cubic Gd-Rh-Pt compound Gd$_2$RhPt (Fm$\bar{3}$m)
functional: DFT (r2SCAN)
largest atomic moment: 7.07 μB
magnetisation: 1.98 T
size of the spin polarisation at Fermi level: 14 %
lead of parallel spins over the best other order: 3 meV per magnetic atom

trigonal calcium zinc phosphide (CaZn$_2$P$_2$) (P$\bar{3}$m1), -2% uniaxial strain parallel to [0001]
functional: DFT (r2SCAN)
theoretical smallest direct gap: 1.295 eV

orthorhombic BrFSn (Ama2)
functional: DFT (r2SCAN)
density: 4.36 g/cm³
energy above competing phases: 41 meV/atom
cohesive energy: 3.42 eV/atom

tetragonal Re-Co-Os-Ir compound ReCoOsIr$_5$ (P4/nmm)
functional: DFT (r2SCAN)
magnetic moment: 0.0 μB/atom

tetragonal Bi$_2$ILuO$_4$ (P4/mmm)
functional: G0W0 with spin-orbit coupling
theoretical band gap: 2.3 eV

tetragonal Ca-Mg-In compound CaMg$_4$In$_5$ (P4/m)
functional: DFT (r2SCAN)
magnetic moment: 0.0 μB/atom

CsCl-type AlRu, biaxially strained by -2.25% in the (111) plane
functional: DFT (PBEsol)
lattice constant a: 2.948 Å
density: 8.310 g/cm³
mean distance to the nearest neighbour: 2.530 Å
shortest distance from Al to its first shell of neighbours: 2.530 Å
longest distance from Al to its first shell of neighbours: 2.619 Å
strain normal to the (111) plane: 1.639 %
experiment: unstrained AlRu (Pm-3m): a = 2.992 Å (diffraction); unstrained AlRu (B2, Pm-3m): density = 7.95 g/cm³

trigonal Bi$_2$O$_2$S (P$\bar{3}$m1)
functional: DFT (PBEsol)
shear modulus (Hill average): 44.07 GPa
Young's modulus (Hill average): 116.2 GPa
elastic constant C11: 153.5 GPa
elastic constant C12: 81.24 GPa
elastic constant C13: 83.03 GPa

B1 SY, (001)-plane biaxial strain: +1.6%, cell clamped out of plane
functional: rev-vdW-DF2
theoretical band gap: 0.0 eV
experiment: unstrained SY (Fm-3m): band gap = 0 eV (a metal, no gap)

monoclinic CO$_6$Si$_2$ (C2)
functional: r2SCAN0
volume: 15 Å³/atom

hexagonal C$_2$SiZr (P6$_3$mc)
functional: HSE06@PBE
theoretical band gap: 1.3 eV

cubic lead germanide (PbGe) (F$\bar{4}$3m)
functional: r2SCAN+SOC
density of states within about 0.2 eV of the Fermi level: 0.125 states/eV per atom

hexagonal Ca-Zn compound CaZn$_5$ (P6/mmm)
functional: DFT (PBEsol)
bulk modulus: 73 GPa

cubic Li-Sn compound Li$_3$Sn (Fm$\bar{3}$m)
functional: DFT (r2SCAN)
least plasma energy over polarisations: 5.86 eV
share of sunlight that a flat surface absorbs: 33 %
plasmonic quality −ε1/ε2 at 800 nm: 6.02
reflectance at 800 nm: 91 %
transmittance of daylight through a film 10 nm thick: 90 %
contrast of the reflectance between polarisations at 800 nm: 0 points

CsRbRe2N4F4 (C2)
functional: HSE06@PBE
theoretical band gap: 2.1 eV

cubic potassium tantalum oxide (KTaO$_3$) (Pm$\bar{3}$m), [001] axis strained by -4.5%, remaining dimensions unchanged
functional: rVV10
energy relative to the unstrained cell: 41.01 meV/atom
uniaxial stress, positive in tension: -24.01 GPa

tetragonal manganese antimonide (Mn$_3$Sb$_2$) (P4$_2$/nmc)
functional: hybrid DFT (HSE06)
theoretical least direct gap: 1.14 eV

tetragonal copper gold niobium sulfide (CuAu$_2$NbS$_4$) (P$\bar{4}$2m)
functional: DFT (r2SCAN)
theoretical band gap: 0.9 eV

magnesium oxide (MgO), biaxially strained by -2.4% in the (001) plane
functional: DFT (PBEsol)
density: 3.690 g/cm³
mean distance to the nearest neighbour: 2.058 Å
shortest distance from Mg to its first shell of neighbours: 2.058 Å
longest distance from Mg to its first shell of neighbours: 2.142 Å
strain normal to the (001) plane: 1.590 %
experiment: unstrained MgO (periclase, Fm-3m): density = 3581 kg/m³ (X-ray density)

monoclinic O$_{12}$PbSi$_5$ (C2/m)
functional: DFT (r2SCAN)
formation energy: -2.4 eV/atom

SnTe (Pm-3m)
functional: r2SCAN+rVV10
width of the hyperbolic range of photon energy: 0.00 eV
chroma C*: 12
lightness L*: 79
redness a*: -3
yellowness b*: -12
least plasma energy over polarisations: 6.77 eV

graphite (C) (P6$_3$/mmc), 2D sheet, 1L
functional: rev-vdW-DF2
remark: doubtful: differences from other cells or methods may come from unequal k-meshes, smearings or other settings
cleavage energy: 0.4 J/m2

trigonal BrFRb$_3$ (P3m1)
functional: rev-vdW-DF2
volume: 40 Å³/atom

Rb2MnF6 (Fm-3m)
functional: the calculation of magnetocrystalline anisotropy (cubic symmetry alone, to second order)
self-consistent anisotropy constant K in r2SCAN: 0.00 MJ/m³
self-consistent anisotropy energy per magnetic atom in r2SCAN: 0.000 meV
self-consistent anisotropy field in r2SCAN: 0.0 T
self-consistent bound on the energy product in r2SCAN: 0 kJ/m³
self-consistent magnetic hardness κ in r2SCAN: 0.00